Crystal, Symmetry, Case, Functional, Mean atomic volume [Å³ per atom], experiment
tetragonal Ag₅Li₃, "P4/mmm, No. 123", (110) plane strained biaxially by -0.5%, DFT (r2SCAN), 17, -
tetragonal NbNiPdTa, "P4mm, No. 99", -, DFT (r2SCAN), 15, -
monoclinic Al₂Cl₂STe, "Cm, No. 8", -, r2SCAN+rVV10, 28, -
chalcostibite CuSbS2, Pnma, -1% biaxial strain in the (001) plane, DFT (r2SCAN), 21, unstrained CuSbS2 (Pnma): volume = 20.70 Å³/atom (diffraction)